Calculated properties

DFT-r2SCAN gives TlLuS2 (space group R-3m) an electric field gradient V_zz at Tl of -8.38 ×10²¹ V/m², an EFG asymmetry parameter η at the Tl site of 0.00, an electric field gradient V_zz at Lu of 3.58 ×10²¹ V/m², an EFG asymmetry parameter η at the Lu site of 0.00, an absolute value of eQV_zz/h at the lutetium nucleus of 302 MHz and a maximum lutetium nuclear quadrupole resonance (NQR) frequency of 64.8 MHz.

r²SCAN+rVV10 gives C7H6ClN5Zn (space group P21/c) an electric field gradient V_zz at Zn of 1.75 ×10²¹ V/m², an EFG asymmetry parameter η at the Zn site of 0.95, an absolute value of eQV_zz/h at the zinc nucleus of 5.16 MHz, a maximum zinc nuclear quadrupole resonance (NQR) frequency of 1.38 MHz, an electric field gradient V_zz at Cl of 12.5 ×10²¹ V/m² and an EFG asymmetry parameter η at the Cl site of 0.15.

DFT-r2SCAN predicts that BiScV2O8 (space group P-3m1) has an electric field gradient V_zz at Bi of -33.0 ×10²¹ V/m², an EFG asymmetry parameter η at the Bi site of 0.00, an absolute value of eQV_zz/h at the bismuth nucleus of 337 MHz, a maximum bismuth nuclear quadrupole resonance (NQR) frequency of 56.1 MHz, an electric field gradient V_zz at Sc of -3.32 ×10²¹ V/m² and an EFG asymmetry parameter η at the Sc site of 0.00.

r²SCAN+rVV10 gives BN (space group P63/mmc) an electric field gradient V_zz at B of 2.92 ×10²¹ V/m², an EFG asymmetry parameter η at the B site of 0.00, an absolute value of eQV_zz/h at the boron nucleus of 2.86 MHz, a maximum boron nuclear quadrupole resonance (NQR) frequency of 1.43 MHz, an electric field gradient V_zz at N of -0.193 ×10²¹ V/m² and an EFG asymmetry parameter η at the N site of 0.00. Measurements on it find a quadrupole coupling of 2.922 MHz (for B, for ¹¹B, at room temperature, by nuclear quadrupole resonance, on a flake about 30 nm thick).

DFT-r2SCAN predicts that Sc2Ni2Bi (space group P4/mbm) has an electric field gradient V_zz at Sc of 3.79 ×10²¹ V/m², an EFG asymmetry parameter η at the Sc site of 0.75, an absolute value of eQV_zz/h at the scandium nucleus of 20.1 MHz, a maximum scandium nuclear quadrupole resonance (NQR) frequency of 4.06 MHz, an electric field gradient V_zz at Ni of -5.09 ×10²¹ V/m² and an EFG asymmetry parameter η at the Ni site of 0.58.

r²SCAN+rVV10 gives C15H17NO3 (space group P21) an electric field gradient V_zz at N of -8.32 ×10²¹ V/m², an EFG asymmetry parameter η at the N site of 0.07, an absolute value of eQV_zz/h at the nitrogen nucleus of 4.11 MHz and a maximum nitrogen nuclear quadrupole resonance (NQR) frequency of 3.15 MHz.

r²SCAN+rVV10 gives AlAsSe3 (space group C2/m) an electric field gradient V_zz at Al of 1.33 ×10²¹ V/m², an EFG asymmetry parameter η at the Al site of 0.12, an absolute value of eQV_zz/h at the aluminum nucleus of 4.73 MHz, a maximum aluminum nuclear quadrupole resonance (NQR) frequency of 1.42 MHz, an electric field gradient V_zz at As of -14.7 ×10²¹ V/m² and an EFG asymmetry parameter η at the As site of 0.11.

DFT-r2SCAN predicts that Hf4ZnSnN2 (space group P-6m2) has an electric field gradient V_zz at N of -0.28 ×10²¹ V/m², an EFG asymmetry parameter η at the N site of 0.00, an absolute value of eQV_zz/h at the nitrogen nucleus of 0.139 MHz and a maximum nitrogen nuclear quadrupole resonance (NQR) frequency of 0.105 MHz.

r²SCAN+U gives SrNi3Rh4O12 (space group Im-3) an electric field gradient V_zz at Sr of 0.00 ×10²¹ V/m², an electric field gradient V_zz at Ni of 19.3 ×10²¹ V/m², an EFG asymmetry parameter η at the Ni site of 0.14, an absolute value of eQV_zz/h at the nickel nucleus of 75.5 MHz, a maximum nickel nuclear quadrupole resonance (NQR) frequency of 37.9 MHz and an electric field gradient V_zz at Rh of 3.73 ×10²¹ V/m².

r²SCAN+rVV10 gives LiInGaI3 (space group P21/m) an electric field gradient V_zz at Li of -0.017 ×10²¹ V/m², an EFG asymmetry parameter η at the Li site of 0.90, an absolute value of eQV_zz/h at the lithium nucleus of 0.016 MHz, a maximum lithium nuclear quadrupole resonance (NQR) frequency of 0.009 MHz, an electric field gradient V_zz at In of 3.27 ×10²¹ V/m² and an EFG asymmetry parameter η at the In site of 0.11.

DFT-r2SCAN predicts that SrZr2N3 (space group Immm) has an electric field gradient V_zz at Sr of 3.92 ×10²¹ V/m², an EFG asymmetry parameter η at the Sr site of 0.63, an absolute value of eQV_zz/h at the strontium nucleus of 28.9 MHz, a maximum strontium nuclear quadrupole resonance (NQR) frequency of 4.66 MHz, an electric field gradient V_zz at Zr of 5.04 ×10²¹ V/m² and an EFG asymmetry parameter η at the Zr site of 0.04.

DFT-r2SCAN gives Zr2NbC3 (space group Pnma) an electric field gradient V_zz at Nb of 2.84 ×10²¹ V/m², an EFG asymmetry parameter η at the Nb site of 0.87, an absolute value of eQV_zz/h at the niobium nucleus of 22.0 MHz and a maximum niobium nuclear quadrupole resonance (NQR) frequency of 3.43 MHz.